[r2SCAN] monoclinic Rh6IrCu in No. 12: mean Bader basin volume (Rh) = 13.8 Å³, mean Bader basin volume (Ir) = 15.1 Å³, mean Bader basin volume (Cu) = 10.5 Å³
[r2SCAN] monoclinic La3CuO5 in No. 11: net moment = 0.00 μB/atom
[r2SCAN] tetragonal AgAu5Al in No. 123: permittivity at 633 nm (ε1) = -19, permittivity at 633 nm (ε2) = 6.9
[rVV10] triclinic ordered ReS0.5Te1.5 in No. 2, sheet, 2 monolayers: cleavage energy = 0.46 J/m2
[r2SCAN+rVV10] orthorhombic BaH2At in No. 69: energy above hull = 25 meV/atom, density = 5.41 g/cm³, formation energy with spin-orbit coupling = -0.918 eV/atom
[PET-MAD-S 1.6 (machine-learned potential)] tetragonal Sc2ZnSb4 in No. 115: lowest optical phonon at the zone centre (negative if imaginary) = 55.95 cm⁻¹
[r2SCAN] cubic BaWO3 in No. 221: density = 9.283 g/cm³, mean distance to the nearest neighbour = 2.188 Å, lattice constant a = 4.042 Å, mean distance from the W site to its 6 nearest neighbours = 2.021 Å
[LDA] trigonal TeAsBr in No. 156: lowest optical phonon at the zone centre (negative if imaginary) = 86.56 cm⁻¹
[PET-OMat-S (machine-learned potential)] rhombohedral Ta2Nb2C3 in No. 166, 2:2 superlattice: elastic constant C44 = 108.8 GPa, highest zone-centre vibration of the computed cell = 675.9 cm⁻¹, Poisson's ratio (Hill average) = 0.277, longitudinal speed of sound in a polycrystal = 6.293 km/s, transverse speed of sound in a polycrystal = 3.496 km/s, elastic Debye temperature = 498.8 K
[r2SCAN+U] orthorhombic MgCr2O4 in No. 63: largest spin moment within a sphere = 2.38 μB, best other order less best altermagnet = -57 meV per magnetic atom; vs expt.: MgCr2O4 (I41/amd): ordered moment 1.94 μB (for Cr, neutron diffraction)
[r2SCAN with HSE06 band edges] orthorhombic SrCaSn in No. 62, Sn(i) defect, under the most favorable growth conditions for the defect: formation energy with Fermi level in mid gap = 2.05 eV
[DD-RSH-CAM] y-Y2Si2O7, Cl(O) defect, Wyckoff 4f, x = 0.33, y = 0.08, z = 0.59 (remark: further charges may be stable): transition level above valence band (+1/-1) = 6.93 eV, transition level below conduction band (+1/-1) = 2.13 eV
[r2SCAN+rVV10] rhombohedral Hf2CBi2 in No. 166: layer thickness between outermost nuclei = 7.36 Å, layer strain when freed = 0.0 %, layer spacing in the crystal = 11.16 Å, shortest contact between layers = 4.26 Å
[r2SCAN] cubic Ba2ZnTeO6 in No. 225: elastic constant (C11) = 173 GPa, elastic constant (C12) = 112 GPa, elastic constant (C44) = 94.0 GPa
[r2SCAN+rVV10] amorphous aluminum hafnium silicon lanthanum oxide (Hf/(Al+Hf+Si+La) = 0.26, Si/(Al+Hf+Si+La) = 0.12, La/(Al+Hf+Si+La) = 0.08) (remark: a learned potential made the glass): density = 5.26 g/cm³
[Boltzmann equation in PET-OMat, on a structure that the potential relaxed and DFT didn't] rhombohedral MoBO3 in No. 167, temperature: 300, grain: 20: mean width of the phonons, as a share of their frequency, at 300 K by the Boltzmann equation in a learned potential = 0.58 %, share of the lattice thermal conductivity that is tunnelling between modes at 300 K by the Boltzmann equation in a learned potential = 1.16 %, share of the heat-carrying phonons' scattering that is by four-phonon collisions at 300 K by the Boltzmann equation in a learned potential = 3.1 %, free path beyond which half of the heat is carried at 300 K by the Boltzmann equation in a learned potential = 114.3 nm